crystal; symmetry; case; expt.; theory; remark; result
Be2CuAlTe4 (beryllium copper aluminum telluride); I-42m, tetragonal; -; -; DFT (PBEsol); -; "hole conductivity effective mass (directional harmonic mean) 0.286 m₀; modulus of rigidity (Hill average) 31.73 GPa; Hill Young's modulus EH 80.69 GPa; elastic stiffness coefficient c11 86.82 GPa; elastic stiffness coefficient c12 43.26 GPa"
Cd4NiO5 (cadmium nickel oxide); R-3m, rhombohedral; start: HSE06; Cd0.8Ni0.2O (alloy, Fm-3m): optical gap 2.6 eV (film, optical transmittance); G0W0@HSE06; -; "Eg (G0W0/HSE06) 1.60 eV; smallest same-spin direct gap from G0W0 on top of HSE06 1.62 eV; CBM exchange splitting (G0W0, HSE06 starting point) 0.00 eV; splitting between majority- and minority-spin valence band edges in HSE06-based G0W0 0.00 eV"
cubic SnO2; Pa-3, cubic; C-on-O substitution, Δμ at the growth limit of lowest defect ΔHf; -; r2SCAN with HSE06 band edges; further charges may be stable; "formation energy in the +4 charge state with the Fermi level at the valence band maximum -6.13 eV; formation energy in the +3 charge state with the Fermi level at the valence band maximum -3.65 eV; formation energy in the 0 charge state with the Fermi level at the valence band maximum 3.97 eV"
Cu2MoO4 (copper molybdenum oxide); Fddd, orthorhombic; -; -; r2SCAN meta-GGA; -; "hole Fröhlich parameter αh 1.35; hole polaron binding energy 52 meV; polaron-renormalised hole mass 2.0 m₀; average ħω_LO 38 meV"
Yb-Pd-Pt compound YbPd2Pt; P4/mmm, tetragonal; -; -; r2SCAN+D3(BJ)-ATM; -; volume per atom 17 Å^3/atom
Hf-Co-In compound HfCo2In; Fm-3m, cubic; -; -; PBEsol+DMFT; -; "largest lasting magnetic moment of any d shell in the paramagnetic regime 0.481 μB; largest instantaneous d-electron local moment 1.461 μB; quasiparticle mass enhancement factor m*/mb 1.998"
Ag-Cu compound AgCu8; P-31m, trigonal; ε_[1-100] = +0.5%, uniaxial; -; DFT (PBEsol); -; "energy relative to the unstrained structure 0.141 meV atom⁻¹; uniaxial normal stress (compression negative) 0.880 GPa"
Hf5N4 (hafnium nitride); R-3m, rhombohedral; -; -; r2SCAN meta-GGA; -; D(EF) 0.46 per eV per atom
CdCuOS; P4/nmm, tetragonal; under biaxial strain of +0.75% in the (100) plane; -; DFT (PBEsol); -; lowest ω_opt(Γ) (< 0 if imaginary) 25.49 1/cm
ordered AlTeI0.5Br0.5; Cm, monoclinic; -; -; r2SCAN+rVV10; -; "electric field gradient (EFG) Vzz at iodine nuclei 50.5 ×10²¹ V/m²; asymmetry parameter η of the I EFG tensor 0.12; unsigned quadrupole coupling constant (QCC) of I 840 MHz; highest pure quadrupole resonance frequency of iodine 251 MHz; electric field gradient (EFG) Vzz at bromine nuclei 30.9 ×10²¹ V/m²; asymmetry parameter η of the Br EFG tensor 0.02"
CaBiSbO6; P-31c, trigonal; for T = 600 K; -; r2SCAN meta-GGA; -; "percentage ratio of third-order to harmonic forces under classical thermal sampling 19; 4ph percentage of the scattering rate of heat-carrying modes 7; off-diagonal contribution to lattice thermal conductivity in percent 10"
Cd5Hg3S7Te; Cm; -; -; PET-OMat-S (machine-learned potential); -; lowest ω_opt(Γ) (< 0 if imaginary) 23.47 1/cm
Cr-Co-Ru compound CrCoRu2; P4/mmm, tetragonal; -; -; r2SCAN meta-GGA; -; "width of the energy range where the principal components of Re ε differ in sign 0.00 eV; average imaginary part of the interband relative permittivity (800–2500 nm) 63"
BaMgSO; P21/m; on the lattice of BaMnSO; -; DFT (PBEsol); -; theoretical band gap Eg 2.3 eV
Sr2Zn3(PO4)2(TeO3)2; P2_1/c, monoclinic; -; -; HSE06 hybrid DFT; -; theoretical lowest direct bandgap 5.52 eV
MnRh2Ga; Fm-3m; -0.75% uniaxial strain along [001]; -; HSE06 hybrid DFT; -; lowest ω_opt(Γ) (< 0 if imaginary) 191.3 1/cm